Calculated properties

DFT (r2SCAN) predicts that Ti<sub>2</sub>Cu<sub>5</sub>Ni<sub>5</sub> (space group Pmma) (superlattice with 2/2 periodicity) has a volume of 11.6 Å³ per atom.

DFT (r2SCAN) predicts that GaSn<sub>2</sub> (space group R-3m) has a volume of 24.3 Å³ per atom.

DFT (r2SCAN) predicts that Sr<sub>4</sub>CaMg (space group P4/mmm) has a volume of 47.9 Å³ per atom.

r2SCAN+U predicts that MnInTeO<sub>6</sub> (space group Pc) has a volume of 11.6 Å³ per atom.

DFT (r2SCAN) predicts that Pd<sub>8</sub>SnBi<sub>2</sub> (space group C2/m) has a volume of 17.4 Å³ per atom.

r2SCAN+U predicts that m = 8 monophosphate tungsten bronze W<sub>4</sub>O<sub>10</sub>(PO<sub>4</sub>) has a volume of 13.7 Å³ per atom. Measurements on it find a volume of 13.56 Å³/atom (diffraction).

hybrid DFT (HSE06) predicts that ZnSe (space group R3m) ((0001)-plane biaxial strain: +1.5%) has a volume of 23.6 Å³ per atom. In experiments on unstrained ZnSe (F-43m), the volume is 22.76 Å³/atom (diffraction).

SevenNet-0 (machine-learned potential) predicts that Y<sub>6</sub>LuGaO (space group F-43m) has a volume of 27.4 Å³ per atom.

DFT (r2SCAN) predicts that Ca<sub>2</sub>ZnSn (space group P2<sub>1</sub>/m) has a volume of 27.8 Å³ per atom.

DFT (r2SCAN) gives Li2AcAlS4 (space group Ama2) a volume of 21.6 Å³ per atom.

DFT (r2SCAN) gives AcIrBeN (space group P4/nmm) a volume of 15.9 Å³ per atom.

DFT (r2SCAN) gives Al<sub>5</sub>C<sub>4</sub> (space group R3m) (spin polarization neglected) a volume of 11.7 Å³ per atom.